r²SCAN+rVV10 run on KPbYCl6 (space group P-31c, trigonal) finished: NN Y–Cl separation = 2.64 Å, NN Pb–Cl separation = 2.89 Å, NN K–Cl separation = 3.10 Å
HSE06 + spin-orbit coupling run on Ga2Te3 (space group Cc, monoclinic), negative charge carriers (e⁻) finished: maximum PF/τ at 300 K with a Seebeck coefficient of at least 100 μV/K in magnitude = 9.5 ×10¹⁰ W/(m K² s)
HSE06 + spin-orbit coupling run on Cu3VO4 (space group I-42m) finished: thermopower S (undoped, T = 900 K) = -585 μV/K
r2SCAN meta-GGA run on ZnRuSbO6 (space group P4_2nm, tetragonal) finished: modulus of elasticity in shear = 81.9 GPa, modulus of elasticity = 216 GPa, transverse contraction ratio = 0.32, density ρ = 6.42 g/cm³, bulk modulus = 196 GPa, universal anisotropy factor AU = 2.5
r²SCAN+U run on ZnMn2GaO6 (space group P1, triclinic), at 300 K finished: phonon frequency below which 50% of the heat is carried for a grain size of 100 nm = 92 cm-1, phonon frequency below which 90% of the heat is carried for a grain size of 100 nm = 237 cm-1
a dielectric-dependent hybrid + spin-orbit coupling run on KNbO3/PbHfO3 heterojunction (substrate: SrHf0.5Ti0.5O3(001)) (remark: this method failed a lab check: barrier for electrons) finished: conduction band offset of PbHfO3 with respect to KNbO3 = 0.863 eV
vdW-DF-cx run on ordered Sn0.5Ge0.5Se (space group R3m, rhombohedral) finished: total magnetic moment per atom = 0.00 μ_B/atom
r2SCAN meta-GGA run on Au2Ge (space group Imma), no spin finished: density ρ = 13.22 g/cm³, cohesive energy = 3.53 eV per atom, DOS(EF) = 0.215 per eV per atom
r2SCAN meta-GGA run on La2Ag3InGa4 (space group P-4m2, tetragonal) finished: La-5d N(EF) per eV per La atom = 0.72, La-4f N(EF) per eV per La atom = 0.089, Ag-4d N(EF) per eV per Ag atom = 0.071, In-5s N(EF) per eV per In atom = 0.025, In-5p N(EF) per eV per In atom = 0.17, Ga-4s N(EF) per eV per Ga atom = 0.035
r2SCAN meta-GGA run on SrCuGaGe2 (space group I-4m2, tetragonal) finished: EFG tensor eigenvalue Vzz for Ge = -9.31 ×10²¹ V/m², asymmetry parameter of the electric field gradient at Ge = 0.39, magnitude of e²qQ/h at the Ge site = 44.1 MHz, highest Ge NQR frequency = 7.26 MHz
EAM (force field) run on Au3Cu (space group Pm-3m, cubic), +2% biaxial strain in the (110) plane, other dimensions held finished: wavenumber of the lowest-lying optical phonon at the Brillouin zone centre (negative if imaginary) = 61.61 cm-1
r2SCAN meta-GGA run on PdZrF6 (space group P-31c, trigonal) finished: E_above_hull = 47 meV atom⁻¹, cohesive energy = 4.89 eV per atom, density ρ = 4.45 g/cm³
r²SCAN+rVV10 run on 1T-VS2 finished: enthalpy of formation = -1.04 eV per atom
r2SCAN meta-GGA run on Mg3IrPd2Sn3 (space group P-62m, hexagonal) finished: Drude plasma energy ħΩ_p = 4.26 eV, root mean square (RMS) electron velocity on the Fermi surface = 6.57 ×10⁵ m/s, ρλ = 19.7 ×10⁻¹⁶ Ω m², lowest free-carrier plasma energy = 4.09 eV, maximum plasma frequency = 4.58 eV, product of bulk resistivity and mean free path (ρ0λ) along the optimal axis = 14.7 ×10⁻¹⁶ Ω m²
GGA-PBEsol run on ordered AlP0.5As0.5 (space group P3m1, trigonal), +2.4% biaxial strain in the (0001) plane finished: cell volume per atom = 22.5 Å3/atom
GGA-PBEsol run on Mg4InNbO8 (space group F-43m) finished: elastic stiffness c44 = 80.85 GPa, Hill-averaged Poisson ratio = 0.306, polycrystalline longitudinal elastic wave velocity vl = 6.910 km s⁻¹, transverse acoustic velocity vT in polycrystalline form = 3.654 km s⁻¹, Debye temperature from elastic wave velocities = 540.0 K
r2SCAN meta-GGA run on Sc2PbS (space group R-3m, rhombohedral) finished: B0 = 80 GPa
r²SCAN+rVV10 run on Rb2Hg2PdCl8 (space group C2/m, monoclinic) finished: cell volume per atom = 26.8 Å3/atom; vs experiment: volume = 27.85 Å³/atom (diffraction)
r²SCAN+rVV10 with HSE06 band edges run on Rb2PtCl6 (space group Fm-3m, cubic), Sr_Rb defect, in the growth that favours it most (remark: further charges may be stable) finished: defect formation energy at the valence band maximum (q = +1) = -1.30 eV, defect formation energy at the valence band maximum (q = 0) = 0.80 eV
r²SCAN+U+rVV10 run on Fe2TcI8 (space group C2/m, monoclinic) finished: E_above_hull = 70 meV atom⁻¹, density ρ = 4.97 g/cm³, formation enthalpy with spin-orbit coupling = -0.250 eV per atom
r²SCAN with HSE06 band edges run on Cu2AlBSe4 (space group I-4, tetragonal), V_Se defect, in the growth that favours it most finished: defect formation energy at the valence band maximum (q = +2) = 1.72 eV, defect formation energy at the valence band maximum (q = +1) = 2.89 eV, defect formation energy at the valence band maximum (q = 0) = 2.62 eV, defect formation energy at the valence band maximum (q = -1) = 3.91 eV, defect formation energy at the valence band maximum (q = -2) = 5.78 eV
r2SCAN meta-GGA run on YZnB5O10 (space group P21/c) finished: CBM effective mass = 0.73 m₀
HSE06 hybrid DFT run on Ag3GeS4 (010) (space group Pmn2_1, orthorhombic), 13.6 Å film finished: density of states within about 0.2 eV of the Fermi energy = 0.419 states/eV per atom
r2SCAN meta-GGA run on amorphous La2Hf2O7, W_Hf defect, mean over sites (remark: the same calculation in HSE06 failed its lab check; a learned potential made the glass) finished: (+2/+1) thermodynamic transition level above the valence band edge = 2.45 eV, (+1/0) thermodynamic transition level above the valence band edge = 2.96 eV, (0/-1) thermodynamic transition level above the valence band edge = 3.45 eV